r2SCAN meta-GGA predicts that orthorhombic CuLiTi4 (Cmmm, No. 65) has a V/N of 15.7 Å³ per atom.
r2SCAN meta-GGA predicts that monoclinic yttrium orthoborate (P2_1/m, No. 11) has a V/N of 11.2 Å³ per atom. As measured, YBO3 (Cmcm) has a volume of 10.89 Å³/atom (diffraction).
r2SCAN meta-GGA gives chalcopyrite CdSnAs2 (I-42d) a V/N of 28.4 Å³ per atom.
r2SCAN+U+rVV10 predicts that triclinic C9H10CoO9 (P-1, No. 2) has a V/N of 9.2 Å³ per atom.